{"formula": "Lu6SeO12", "sg": "R-3", "xc": "r2SCAN shifted to the HSE06 gap", "long-wavelength index of refraction": 1.98, "clamped-ion dielectric permittivity ε(∞)": 3.91, "n(589 nm)": 2.01, "long-wavelength refractive-index anisotropy": 0.005, "optical anisotropy Δn (589 nm)": 0.000, "νd": 41}
{"formula": "Pm2TeS2", "sg": "P-3m1", "xc": "r2SCAN+rVV10 shifted to the HSE06 gap", "long-wavelength index of refraction": 2.64, "clamped-ion dielectric permittivity ε(∞)": 6.95, "n(589 nm)": 2.85, "long-wavelength refractive-index anisotropy": 0.042, "optical anisotropy Δn (589 nm)": 0.068, "direct optical absorption onset E_onset at 1 μm⁻¹ [eV]": 2.87}
{"formula": "Ag3FeF8 (silver iron fluoride)", "sg": "P1", "xc": "r2SCAN+U shifted to the HSE06 gap", "long-wavelength index of refraction": 2.48, "clamped-ion dielectric permittivity ε(∞)": 6.14, "n(589 nm)": 0.99, "long-wavelength refractive-index anisotropy": 1.126, "optical anisotropy Δn (589 nm)": 1.070, "direct optical absorption onset E_onset at 1 μm⁻¹ [eV]": 1.07}
{"formula": "Li4TlSbO6", "sg": "C2/m", "xc": "r2SCAN shifted to the HSE06 gap", "long-wavelength index of refraction": 1.96, "clamped-ion dielectric permittivity ε(∞)": 3.83, "n(589 nm)": 2.01, "long-wavelength refractive-index anisotropy": 0.077, "optical anisotropy Δn (589 nm)": 0.081, "νd": 23}
{"formula": "CsLiBaF4", "sg": "Cmcm", "xc": "r2SCAN shifted to the HSE06 gap", "long-wavelength index of refraction": 1.54, "clamped-ion dielectric permittivity ε(∞)": 2.37, "n(589 nm)": 1.55, "long-wavelength refractive-index anisotropy": 0.010, "optical anisotropy Δn (589 nm)": 0.010, "νd": 86}
{"formula": "C12H4F6", "sg": "C2/c", "xc": "r2SCAN+rVV10 shifted to the HSE06 gap", "long-wavelength index of refraction": 1.76, "clamped-ion dielectric permittivity ε(∞)": 3.10, "n(589 nm)": 1.81, "long-wavelength refractive-index anisotropy": 0.389, "optical anisotropy Δn (589 nm)": 0.439, "νd": 22}
{"formula": "Cs2LiSmBr6 (cesium lithium samarium bromide)", "sg": "Fm-3m", "xc": "r2SCAN+rVV10 shifted to the HSE06 gap", "remark": "4f levels left out", "long-wavelength index of refraction": 1.81, "clamped-ion dielectric permittivity ε(∞)": 3.27, "n(589 nm)": 1.85, "νd": 31, "direct optical absorption onset E_onset at 1 μm⁻¹ [eV]": 5.34, "computed optical absorption onset relative to Eg [eV]": 0.16}
{"formula": "C10H18Cl4CoN2O2", "sg": "P-1", "xc": "r2SCAN+rVV10 shifted to the HSE06 gap", "long-wavelength index of refraction": 1.63, "clamped-ion dielectric permittivity ε(∞)": 2.64, "n(589 nm)": 1.64, "long-wavelength refractive-index anisotropy": 0.122, "optical anisotropy Δn (589 nm)": 0.130, "νd": 51}
{"formula": "MgFeSn2O6 (magnesium iron tin oxide)", "sg": "P1", "xc": "r2SCAN+U shifted to the HSE06 gap", "long-wavelength index of refraction": 1.95, "clamped-ion dielectric permittivity ε(∞)": 3.82, "n(589 nm)": 2.00, "long-wavelength refractive-index anisotropy": 0.039, "optical anisotropy Δn (589 nm)": 0.046, "direct optical absorption onset E_onset at 1 μm⁻¹ [eV]": 3.49}
{"formula": "ZnIn2Se4", "sg": "Fd-3m", "xc": "r2SCAN+rVV10 shifted to the HSE06 gap", "long-wavelength index of refraction": 2.82, "clamped-ion dielectric permittivity ε(∞)": 7.94, "n(589 nm)": 3.09, "direct optical absorption onset E_onset at 1 μm⁻¹ [eV]": 1.59, "computed optical absorption onset relative to Eg [eV]": 0.40, "direct optical absorption onset E_onset at 10 μm⁻¹ [eV]": 2.98, "experiment": "ZnIn2Se4 (I-4): electronic permittivity = 6.84 (film, nanostructure, transmittance and reflectance)"}
{"formula": "Ca3ZnCoO6 (calcium zinc cobalt oxide)", "sg": "C2/c", "xc": "r2SCAN+U shifted to the HSE06 gap", "long-wavelength index of refraction": 2.15, "clamped-ion dielectric permittivity ε(∞)": 4.61, "n(589 nm)": 2.26, "long-wavelength refractive-index anisotropy": 0.106, "optical anisotropy Δn (589 nm)": 0.140, "νd": 11}
{"formula": "NaSb3O4Cl2", "sg": "Amm2", "xc": "r2SCAN shifted to the HSE06 gap", "long-wavelength index of refraction": 2.21, "clamped-ion dielectric permittivity ε(∞)": 4.87, "n(589 nm)": 2.30, "long-wavelength refractive-index anisotropy": 0.143, "optical anisotropy Δn (589 nm)": 0.157, "νd": 17}